Task: estimate the HSEsol+SOC result for CeNiAl4 (Cmcm).
Answer: computed band gap 0.00 eV
Experimentally, it has a band gap of 0 eV (a metal, no gap).

Task: estimate the DFT-PBEsol result for IrPdHf2 (Fm-3m, no. 225).
Answer: Poisson's ratio (Hill average) 0.425